1. monoclinic AlBN2 (P2_1, No. 4): r2SCAN E_f -1.45 eV atom⁻¹
2. monoclinic PdCuCo10 (Cm, No. 8): LDA (remark: doubtful: it includes the strain energy of another functional's geometry) E_f 0.07 eV atom⁻¹
3. Ti3B4 (Immm): PBEsol E_f -0.99 eV atom⁻¹
4. orthorhombic FeLiGeO4 (Imma, No. 74): r²SCAN+U E_f -1.95 eV atom⁻¹
5. triclinic AuCu4PO4 (P-1, No. 2): r²SCAN+rVV10 E_f -1.08 eV atom⁻¹
6. monoclinic Ni3YGe2 (C2/m, No. 12): r2SCAN E_f -0.62 eV atom⁻¹
7. tetragonal AgPd3Sr2Sb4 (P-4m2, No. 115): r2SCAN E_f -0.75 eV atom⁻¹
8. cubic ZrO2 (Fm-3m): B3LYP E_f -3.69 eV atom⁻¹; vs experimental value: ZrO2 (P21/c): formation enthalpy = -1101 kJ/mol, or -3.802 eV per atom (at 298.15 K)
9. monoclinic InSc3Sr2O8 (Cm, No. 8): PBEsol E_f -3.06 eV atom⁻¹
10. orthorhombic MoPaCsO6 (Imma, No. 74): r2SCAN E_f -2.79 eV atom⁻¹
11. orthorhombic Cs5Br4Cl (Immm, No. 71): r²SCAN+rVV10 E_f -2.07 eV atom⁻¹
12. calcite-type SrCO3 (R-3c): HSE06 E_f -2.36 eV atom⁻¹; vs experimental value: SrCO3 (Pnma): formation enthalpy = -1218.4 kJ/mol (298 K)